Calculated properties

When NaCdAs (Pnma) is measured, the volume is 22.71 Å³/atom (diffraction). According to DFT-PBEsol, NaCdAs (P4/nmm, #129) (compare: structure) has a PBEsol equilibrium volume of 23.14 A^3/atom and a PBEsol formation energy of -0.353 eV/atom. At the DFT-PBEsol level, Nb<sub>13</sub>Co<sub>11</sub>Ge<sub>12</sub> (Pm, #6) (compare: mixture) shows a PBEsol equilibrium volume of 14.03 A^3/atom, a PBEsol formation energy of -0.500 eV/atom and a largest magnetic moment on any atom in GGA-PBEsol of 0.00 μ_B.